DFT results

RuIrO4 (Pmn21) | r2SCAN meta-GGA | lattice constant a 3.147 Å | lattice constant b 8.994 Å | lattice constant c 4.493 Å | density 9.330 g/cm³ | mean distance to the nearest neighbour 1.947 Å | shortest distance from O to its first shell of neighbours 1.924 Å
CuSi2P3 (Imm2), T = 600 K | r2SCAN meta-GGA | lattice thermal conductivity 13 W/(m K) | isotopically pure lattice thermal conductivity 13 W/(m K) | lattice thermal conductivity in 100 nm grains 6.0 W/(m K) | lattice thermal diffusivity 5.9 mm²/s | isochoric heat capacity 2.20 MJ/(m³ K) | heat capacity weighted anharmonic linewidth percent of frequency 1.5
WC-type ZrS (P-6m2), +2% biaxial strain in the (10-10) plane | r2SCAN meta-GGA | lowest optical phonon at the zone centre (negative if imaginary) 281.0 cm⁻¹
WCl4 (P-1) | r2SCAN+U+rVV10 | bulk modulus 18 GPa
Y3RuO7 (Amm2) | r2SCAN meta-GGA | elastic constant (C11) 298 GPa | elastic constant (C12) 127 GPa | elastic constant (C13) 77.5 GPa | elastic constant (C22) 293 GPa | elastic constant (C23) 93.5 GPa | elastic constant (C33) 136 GPa
Cu3(AsO4)2 (P-1) | r2SCAN meta-GGA | computed band gap 1.43 eV
HgTe (P42/mnm), (001) plane strained biaxially by +0.5% | r2SCAN+rVV10 | volume 37.2 Å³/atom; vs observed: unstrained HgTe (F-43m): volume 34.01 Å³/atom (diffraction)
Zr5MoRh4 (P4/mmm) | r2SCAN meta-GGA | electrons per atom (filled shells, Zr 4d) 2.9 | band centre from the Fermi level (filled shells, Zr 4d) -2.69 eV | electrons per atom (filled shells, Mo 4d) 5.4 | band centre from the Fermi level (filled shells, Mo 4d) -1.59 eV | electrons per atom (filled shells, Rh 4d) 8.3 | band centre from the Fermi level (filled shells, Rh 4d) -3.19 eV